- Pa3IBr7 (space group P3m1, No. 156): HSE06 calculated bandgap energy 0.67 eV
- MoWPt4 (space group C2/m, No. 12), +0.8% biaxial strain in the (100) plane: MGGAC calculated bandgap energy 0.00 eV
- diamond cubic silicon (space group Fd-3m, No. 227), on the r2SCAN structure: QSGW with the vertex calculated bandgap energy 1.28 eV; vs lab value: band gap 1.17 eV (0 K)
- Hf4MnRh3 (space group P4/mmm, No. 123), (110)-oriented surface, 6.8 Å film: HSE06 calculated bandgap energy 0.00 eV
- BaPd2BiAs (space group P21/m, No. 11): HSE06 calculated bandgap energy 0.00 eV
- BaNbV2O8 (space group P-3m1, No. 164): HSE06 calculated bandgap energy 0.00 eV
- titanium diselenide, slab cut parallel to the (001) plane, about 8 Å thick: HSE06 calculated bandgap energy 0.36 eV
- CuNiIrS4 (space group Imma): HSE06 calculated bandgap energy 0.00 eV
- Rh2Pt8Sn (space group C2/m, No. 12): HSE06 calculated bandgap energy 0.00 eV
- YAuSe2 (space group Ima2, No. 46): HSE06 calculated bandgap energy 1.48 eV
- SiC (space group P3m1): r2SCAN calculated bandgap energy 2.11 eV; vs lab value: SiC (3C): band gap 2.3 eV (indirect; same value listed for 0 K and room temperature)
- Cu3VO4 (space group I-42m): HSE06 calculated bandgap energy 1.81 eV; vs lab value: optical gap 1.17 eV (roughly, at an unstated temperature, by diffuse reflectance, on a powder)